vdW-DF3-opt1 run on Hf3TaC2N2 (No. 65) finished: DOS within ~0.4 eV of EF = 0.283 states/eV per atom
r²SCAN run on HfTiO4 (C2/c) finished: volume per atom = 10.4 Å³ per atom
PBEsol+SOC run on RhPt (No. 166) finished: DOS within ~0.2 eV of EF = 1.594 states/eV per atom
r2SCAN+rVV10 run on Cs2ZrSe3 (Cmcm) finished: √⟨u²⟩ per Cartesian component for Cs at 298 K = 0.187 Å, √⟨u²⟩ per Cartesian component for Zr at 298 K = 0.122 Å, √⟨u²⟩ per Cartesian component for Se at 298 K = 0.183 Å
HSE06+D3 run on BaZnF4 (barium zinc fluoride) (No. 36) finished: G (polycrystalline average) = 27.3 GPa, E_iso = 71.6 GPa, polycrystalline Poisson's ratio ν = 0.310, C11 = 142 GPa, C12 = 45.3 GPa, C13 = 68.5 GPa
r2SCAN+rVV10 shifted to the HSE06 gap run on Sn2AsP (R3m) finished: refractive index extrapolated to infinite wavelength = 3.18, high-frequency dielectric constant ε∞ = 10.1, 589 nm refractive index = 3.98, long-wavelength refractive-index anisotropy = 0.153, optical birefringence at 589 nm = 0.387, E_onset (direct absorption, α = 1/μm) = 1.77 eV
r2SCAN+U run on Ca2CrTa2O8 (P-1) finished: rate of change of the band gap with pressure = -96.0 meV/GPa, computed volume deformation potential of the band gap aV = 7.70 eV, computed volume deformation potential of the minimum direct band gap = 7.66 eV, log-log slope of magnetic moment versus volume = 0.15, modulus of hydrostatic compression = 80.2 GPa
r²SCAN run on Ni3RhIr2 (No. 70) finished: distance between the nearest nickel and iridium atoms = 2.54 Å, distance between the nearest nickel and rhodium atoms = 2.57 Å
GGA-PBEsol run on scheelite-type CaMoO4 (I41/a), -2% biaxial strain in the (001) plane finished: volume per atom = 12.5 Å³ per atom [measured: unstrained CaMoO4 (I41/a): volume 12.99 Å³/atom (298 K, diffraction)]
r2SCAN+rVV10 shifted to the HSE06 gap run on CsHg2AlS4 (No. 23) finished: E_onset (direct absorption, α = 1/μm) = 3.32 eV, computed absorption edge offset above Eg = 0.52 eV, E_onset (direct absorption, α = 10/μm) = 4.04 eV, α_dir(589 nm) = 0.00 per μm, photovoltaic efficiency limit of a 0.5 μm film from direct optical transitions = 1.9 %
HSE06 + SOC run on Ag3BiS3 (No. 161), holes finished: thermopower at 600 K for a doping level of 1e+18 cm⁻³ = 495 uV/K, thermopower at 600 K for a doping level of 1e+19 cm⁻³ = 299 uV/K, thermopower at 600 K for a doping level of 1e+20 cm⁻³ = 126 uV/K
r²SCAN run on Mg5AgGa2 (Pbam) finished: shear modulus = 18.9 GPa, Young modulus = 50.5 GPa, Poisson's ratio = 0.34, crystallographic density Dx = 3.96 g/cc, modulus of hydrostatic compression = 52.4 GPa, elastic anisotropy index Aᵁ = 1.7